{"formula": "BaSb₂B₂O₇", "sg": "R32, rhombohedral", "case": "calculated at 300 K", "xc": "r²SCAN", "phonon frequency below which 50% of the heat is carried [cm-1]": 55}
{"formula": "strontium aluminum silicide (Sr₂AlSi)", "sg": "Amm2, orthorhombic", "xc": "r²SCAN", "optical dielectric constant (real part, 633 nm)": 2.2, "imaginary dielectric function ε2(633 nm)": 16}
{"formula": "RaAgSF", "sg": "P4/nmm, tetragonal", "xc": "PET-MAD-S 1.6 (machine-learned potential)", "heat of formation [eV atom⁻¹]": -2.21}
{"formula": "cadmium selenide (CdSe)", "sg": "R3m, rhombohedral", "experiment": "CdSe (P63mc): shear modulus 15.3 GPa, Young's modulus 41 GPa (polycrystal, 298 K), Poisson's ratio 0.37; CdSe (hexagonal 6mm, P63mc): density 5.684 g/cm³; CdSe (wurtzite, P63mc): bulk modulus 53 GPa", "xc": "r²SCAN+rVV10", "shear modulus G [GPa]": 14.2, "elastic modulus [GPa]": 39.1, "Poisson's ratio": 0.38, "density [g/cm^3]": 5.60, "K [GPa]": 54.0, "universal anisotropy index A^U": 0.35}
{"formula": "cesium lithium copper chloride (Cs₂LiCuCl₆)", "sg": "I4/mmm, tetragonal", "xc": "r²SCAN+rVV10 shifted to the HSE06 gap", "zero-frequency electronic refractive index": 2.28, "high-frequency dielectric constant": 5.20, "long-wavelength Δn": 0.493, "birefringence value (Δn) at λ = 589 nm": 0.012, "photon energy at which the direct absorption coefficient reaches 1 μm⁻¹ [eV]": 1.53}
{"formula": "ZnScRhO4", "sg": "Imma", "xc": "r²SCAN shifted to the HSE06 gap", "RI at 589 nm (along a)": 2.32, "real part of the refractive index for E ∥ b at 589 nm": 2.27, "refractive index nc at 589 nm": 2.23}
{"formula": "Ga₀.₅Al₀.₅N/Ga₀.₇₅Al₀.₂₅N on GaN(0001)", "xc": "HSE06+SOC", "remark": "this method failed a lab check: barrier for holes", "VBM of the first layer relative to the second layer [eV]": -0.099}
{"formula": "barium zirconium oxide (Ba₃Zr₂O₇)", "sg": "I4/mmm, tetragonal", "xc": "G0W0 with spin-orbit coupling", "computed VBM–CBM gap [eV]": 5.21}
{"formula": "cubic LaAlO₃(110)/cubic Si(110) interface, fit 2", "xc": "r²SCAN+rVV10", "work of separation W_sep [J m-2]": 1.89, "minimum interfacial distance [Å]": 1.72, "interfacial dipole shift [eV]": -2.31}
{"formula": "La₅AsTe₄", "sg": "I4/mmm, tetragonal", "xc": "r²SCAN", "temperature coefficient of resistance (TCR) at 300 K [% per K]": 0.34, "volume resistivity at 77 K [micro-ohm cm]": 7.0, "300 K resistivity of a 8 nm line along the most conductive of the three axes [micro-ohm cm]": 47, "current-weighted carrier mean free path ℓ (300 K) [nm]": 6.1, "Drude scattering time τ at 300 K [fs]": 9.7, "Wiedemann–Franz estimate of κe at T = 300 K [W m⁻¹ K⁻¹]": 22}
{"formula": "Mn₆GePo₄", "sg": "P4/n, tetragonal", "xc": "r²SCAN+rVV10", "bulk modulus [GPa]": 28}
{"formula": "Sc-Zr-Al compound Sc₃Zr₄Al", "sg": "Immm, orthorhombic", "xc": "r²SCAN", "D(EF) [per eV per atom]": 0.80}
{"formula": "Cs4CeY3Se8", "sg": "R-3m", "xc": "r²SCAN+rVV10", "net magnetization [T]": 0.022}
{"formula": "Ba-Zn-Bi compound Ba₂ZnBi₂", "sg": "Ibam, orthorhombic", "xc": "r²SCAN+rVV10", "elastic constant C44 [GPa]": 10.5, "elastic constant C55 [GPa]": 16.5, "elastic constant C66 [GPa]": 13.8}
{"formula": "cesium bismuth copper chloride (CsBiCuCl₆)", "sg": "C2, monoclinic", "xc": "HSE", "computed minimum vertical gap between the valence and conduction bands [eV]": 2.57, "computed band-gap energy (incl. SOC) [eV]": 2.51}
{"formula": "1T-HfTe2", "sg": "P-3m1", "xc": "r²SCAN+D4", "exfoliation energy per unit area [meV/Å^2]": 15.0, "exfoliation energy per unit area without the van der Waals term [meV/Å^2]": 5.1}
{"formula": "Mo-Al compound Mo₅Al", "sg": "Cmmm, orthorhombic", "xc": "r²SCAN+SOC", "density of states within about 0.2 eV of the Fermi energy [states/eV per atom]": 0.898}
{"formula": "alpha-Ti₂Be₁₇", "experiment": "density 2.46 g/cm³ (rhombohedral, X-ray density)", "xc": "r²SCAN", "shear modulus G [GPa]": 157, "elastic modulus [GPa]": 337, "Poisson's ratio": 0.07, "density [g/cm^3]": 2.48, "K [GPa]": 131, "universal anisotropy index A^U": 0.01}
{"formula": "chromium rhodium oxide (CrRh₃O₆)", "sg": "P2₁/c, monoclinic", "xc": "r²SCAN+U", "heat of formation [eV atom⁻¹]": -1.32}
{"formula": "gold gallium iodide (AuGaI₄)", "sg": "I-4, tetragonal", "xc": "r²SCAN", "density [g/cm^3]": 5.395, "mean NN distance [Å]": 2.614, "cell parameter a [Å]": 6.377, "lattice constant c [Å]": 11.72}
{"formula": "platinum silicide (Pt₂Si₃)", "sg": "P6₃/mmc, hexagonal", "xc": "r²SCAN", "reflectivity at 450 nm [%]": 41, "reflectivity at 550 nm [%]": 42, "reflectivity at 633 nm [%]": 46, "reflectivity at 650 nm [%]": 47}
{"formula": "triclinic HfZrO₄(001)/cubic Nb(100) interface", "xc": "r²SCAN+rVV10", "remark": "an idealized interface; this method failed its lab check", "inverse interface capacitance (electronic and ionic response) [m²/F]": -1.4, "added EOT (electronic + ionic response) [Å]": -0.5}
{"formula": "sodium titanium fluoride (Na₂TiF₆)", "sg": "P-62m, hexagonal", "case": "in the Na₂ZrF₆ lattice", "xc": "r²SCAN", "remark": "doubtful: two programs disagree under PBEsol", "lowest optical phonon frequency at Γ (imaginary shown as negative) [cm-1]": -157.2}
{"formula": "strontium bismuth oxide (Sr₂Bi₂O₅)", "sg": "P2₁/m, monoclinic", "xc": "r²SCAN", "electron occupation of the 6s subshell per bismuth atom": 1.5, "Bi 6s-band center vs. VBM (occupied states) [eV]": -8.21, "electron occupation of the 6p subshell per bismuth atom": 1.6, "Bi 6p-band center vs. VBM (occupied states) [eV]": -2.94, "electron occupation of the 2p subshell per oxygen atom": 5.1, "O 2p-band center vs. VBM (occupied states) [eV]": -1.72}
{"formula": "C6H3KN2O4", "sg": "Cc", "xc": "r²SCAN and r²SCAN+rVV10", "highest polar LO phonon frequency [cm-1]": 3210}
{"formula": "Sn₄PbS₂Se₃", "sg": "Imm2, orthorhombic", "xc": "PET-OMat-S (machine-learned potential)", "lowest optical phonon frequency at Γ (imaginary shown as negative) [cm-1]": -70.03}
{"formula": "a-Zr-La-O-N (cation ratio Zr:La = 95:5, N/(N+O) = 0.2)", "xc": "r²SCAN+rVV10", "remark": "a learned potential made the glass", "density [g/cm^3]": 5.55}
{"formula": "gold copper sulfide (AuCuS)", "sg": "Cmcm, orthorhombic", "xc": "r²SCAN", "lowest optical phonon frequency at Γ (imaginary shown as negative) [cm-1]": 42.19}
{"formula": "vanadium cadmium nitride (V₃CdN₂)", "sg": "P6₃/mmc, hexagonal", "xc": "GGA-PBEsol", "heat of formation [eV atom⁻¹]": -0.89}
{"formula": "WRh5", "sg": "Amm2", "xc": "r²SCAN", "electric field gradient Vzz at W [×10²¹ V/m²]": -3.54, "EFG asymmetry parameter η at the W site": 0.93}
{"formula": "V₆O₁₁F", "sg": "Amm2, orthorhombic", "xc": "r²SCAN", "bulk modulus [GPa]": 213}
{"formula": "1L-MoTe₂ supported on HfTe₂", "xc": "r²SCAN+rVV10 with HSE06 band edges", "remark": "this method failed a lab check: a barrier's change between two contacts, against spectra", "n-type Schottky barrier [eV]": 1.072, "p-type Schottky barrier [eV]": 0.304}